| Element | First electron affinity (eV) |
|---|---|
| manganese | unbound |
| iron | 0.15 |